DFT results

With r2SCAN+U, we obtain for Li2CoCrO4 (space group R-3m) a bulk modulus B0 of 149 GPa.

Calculations on the (001) surface of AgFeO2 (space group C2/c) (9.9 Å film) with r2SCAN yield a theoretical band-gap energy of 0.00 eV. Measurements on bulk AgFeO2 (3-layer polytype, R-3m) find an optical gap of 1.82 eV (powder, diffuse reflectance).

Calculations on V6C2N (space group P-31m, trigonal) with r2SCAN yield an average Bader charge of V of 0.94 e, an average Bader charge of C of -1.90 e and an average Bader charge of N of -1.83 e.

With r2SCAN, we obtain for CoPt6Zn (space group P4/mmm, tetragonal) a D(EF) of 0.76 per eV per atom.

Calculations on Ta substituting for Y in Y2HfN3 (space group I4/mmm) (1 in 10) with PBEsol yield a density of states within about 0.4 eV of the Fermi energy of 0.210 states/eV per atom.

Calculations on SrFe2As2 (space group I4/mmm, tetragonal) with r2SCAN yield a bulk modulus B0 of 61 GPa. Experimentally, it has a bulk modulus of 63.63 GPa (powder, 295 K, synchrotron X-ray diffraction in helium).

With r2SCAN, we obtain for Cs2HfO3 (space group Cmcm, orthorhombic) a crystallographic density Dx of 6.33 g/cc, an E_compound − E_competing phases of -71 meV atom⁻¹ and a cohesive energy Ec of 5.40 eV atom⁻¹.

Calculations on ScPtSb(100) on a K2MgH4(001) substrate with r2SCAN+rVV10 with HSE06 band edges yield an Ev(film) - Ev(substrate) of 2.93 eV and an Ec(film) - Ec(substrate) of -0.90 eV.

Calculations on Ba2FePbO6 (space group Fm-3m, cubic) (external pressure of 6 GPa) with HSE06 (remark: not the ground state) yield a magnetic moment per atom of 0.40 Bohr magnetons per atom.

Calculations on Hf3MoN4 (space group Pmm2, orthorhombic) with r2SCAN+rVV10 yield a density of states within about 0.2 eV of the Fermi energy of 0.362 states/eV per atom.

With r2SCAN+SOC, we obtain for BeCdSn2As4 (space group I-42m) (remark: The undoped crystal's own electrons and holes change the coefficient by 10 μV/K or more up to 10¹⁹ per cm³ at 600 K and up to 10²⁰ at 900 K, and the second set's often at heavier doping and lower temperature too. Those values, of which some even have their sign reversed, hang on the gap, and on giving electrons and holes the same relaxation time. r2SCAN usually makes a gap too narrow. HSE06 gives these bands a gap of 0.60 eV) a Seebeck coefficient α at 300 K without doping of -287 μV/K, a Seebeck coefficient α at 600 K without doping of -182 μV/K and a Seebeck coefficient α at 900 K without doping of -134 μV/K.

Calculations on BaBe2Si2O7 (space group Pmn2_1, orthorhombic) with r2SCAN yield a me* along a of 0.44 m0, an electron m* (∥ c) of 0.47 m0 and an electron mass parallel to the b-axis of 0.48 m0.